compound, symmetry, case, theory, remark, result, experiment
Ti2GeO6, P-31m, -, r2SCAN+U+rVV10, -, total magnetic moment per atom 0.0 μB/atom, -
AuIrTi2, P4/mmm, -, r2SCAN meta-GGA, -, EFG tensor eigenvalue V_zz for Ti 1.68 ×10²¹ V/m²; asymmetry parameter of the electric field gradient at Ti 0.00; abs(C_Q) for Ti 10.0 MHz; Ti NQR frequency ν_NQR (highest line) 2.15 MHz, -
potassium aluminum carbonate hydroxide, Cmcm, -, r2SCAN meta-GGA, -, shear modulus of elasticity 15.3 GPa; Young's modulus (Y) 41.6 GPa; negative ratio of transverse to axial strain 0.36; theoretical density 2.51 g/cm3; bulk modulus −V(∂P/∂V) 41.0 GPa; Ranganathan–Ostoja-Starzewski anisotropy index 10, -
Fe4ZrSc2Ge4, Immm, -, r2SCAN meta-GGA, -, logarithmic volume derivative of the magnetic moment 0.93; bulk modulus −V(∂P/∂V) 123 GPa, -
NiMoAs2, P63/mmc, -, r2SCAN meta-GGA, -, absorption cross section per unit volume of a small sphere in water from 400 to 700 nm 12 μm²/μm³; absorption cross section per unit volume of a small sphere in water from 700 to 1350 nm 4.8 μm²/μm³, -
Pt2Nb2Se5Te3, P3m1, -, r2SCAN+rVV10, -, heat of formation -0.6 eV atom⁻¹, -
AgH, P63/mmc, -, vdW-DF3-opt1, -, minimum optical phonon frequency ω_min at the Γ point (imaginary modes negative) -1176 cm^-1, -
hexagonal InFeO3, P63/mmc, -, r2SCAN+U, -, elastic constant C11 288 GPa; elastic constant C12 168 GPa; elastic constant C13 125 GPa; elastic constant C33 282 GPa; elastic constant C44 85.7 GPa, -
V2PaNa3Te6, C2/m, -, r2SCAN+rVV10 shifted to the HSE06 gap, -, long-wavelength limit of the optical refractive index n_∞ 2.73; ε_∞ 7.47; real refractive index (589 nm) 3.40; long-wavelength refractive-index anisotropy 0.331; Δn at 589 nm 0.828; direct optical absorption onset E_onset at 1 μm⁻¹ 1.99 eV, -
TlGeGaF6, P3, -, DFT (PBEsol), -, low-frequency dielectric constant 20, -
indium gallium zinc oxide, R3m, substitutional K impurity at the Zn site, r2SCAN with HSE06 band edges, further charges may be stable, charge-state transition level (-1/0) referenced to the VBM 1.02 eV; charge-state transition level (-1/0) under the CBM 1.99 eV, -
Zn5AgSr2, Cmcm, -, r2SCAN meta-GGA, -, EFG tensor eigenvalue V_zz for Ag 12.3 ×10²¹ V/m²; asymmetry parameter of the electric field gradient at Ag 0.76, -
C2H4N3O4PZn, Pca21, -, r2SCAN+rVV10, -, 2p orbital population per O atom (occupied states) 5.1; occupied O 2p band center relative to the valence band maximum -2.80 eV; 2p orbital population per N atom (occupied states) 3.6; occupied N 2p band center relative to the valence band maximum -4.19 eV; 1s orbital population per H atom (occupied states) 0.6; occupied H 1s band center relative to the valence band maximum -6.85 eV, -
MoSbF6, R-3, -, r2SCAN50, -, total magnetic moment per atom 0.4 μB/atom, -
Ga3Zr2(111) surface, Fdd2, -, r2SCAN+rVV10, -, surface formation energy 2.0 J/m^2, -
A15 Mo3Pt, Pm-3n, "Pd substituting for Mo, 8.33% Pd", r2SCAN meta-GGA, doubtful, density of states within about 0.4 eV of the Fermi energy 0.810 states/eV per atom, -
S4I2O15, P1, electrons, HSE06 + SOC, -, Seebeck coefficient α for a doping density of 1e+18/cm³ at 600 K -719 μV/K; Seebeck coefficient α for a doping density of 1e+19/cm³ at 600 K -521 μV/K; Seebeck coefficient α for a doping density of 1e+20/cm³ at 600 K -321 μV/K; Seebeck coefficient α for a doping density of 1e+21/cm³ at 600 K -109 μV/K, -
Zn2Au2AgBa, P-3m1, -, r2SCAN meta-GGA, -, atomic volume 22 Å³/atom, -
tetradymite-type Sb2SeTe2, R-3m, at 2 GPa, rVV10, -, minimum optical phonon frequency ω_min at the Γ point (imaginary modes negative) 47.95 cm^-1, -
non-crystalline Ge0.29Sb0.17Te0.24Se0.3, -, -, r2SCAN with HSE06's shift, a learned potential made the glass, optical constant n at 1550 nm 4.149, -
MgSc2N, Cmcm, -, r2SCAN meta-GGA, -, absorption cross section per unit volume of a small sphere in water from 400 to 700 nm 27 μm²/μm³; absorption cross section per unit volume of a small sphere in water from 700 to 1350 nm 7.4 μm²/μm³, -
thorium diselenide, Pnma, -, HSE06 + SOC, -, intrinsic carrier concentration at 600 K 1.7e+15 per cm³; intrinsic carrier concentration at 900 K 1e+17 per cm³, -
Bi4Ti3O12, Aea2, -, HSE06 hybrid DFT, -, ε_∞ 5.75; index of refraction 2.40; birefringence Δn 0.076; sub-bandgap reflectance 0.169; clamped-ion polarisability 35.9 Å³ per formula unit, Bi4Ti3O12 (phase not stated): refractive index = 2.59 (single crystal)
AgAlO2, P63/mmc, -, HSE06 hybrid DFT, -, "frequency of the highest optical mode at Γ calculated with the HSE06 hybrid functional, neglecting LO–TO splitting 819 cm^-1; Raman scattering efficiency of the strongest peak above 50 cm⁻¹ (HSE06) 234.7 10⁻⁹ per cm and steradian; HSE06-calculated total Raman efficiency S_tot for shifts above 50 cm⁻¹ without LO lines 253.9 10⁻⁹ per cm and steradian; area of the dominant Raman line normalised to that of the whole spectrum, from the HSE06 hybrid functional 92 %; frequency of the highest-intensity Raman-active mode at the HSE06 level 716 cm^-1", "AgAlO2 (3-layer polytype, R-3m): highest zone-centre phonon = 711 cm⁻¹ (powder, Raman)"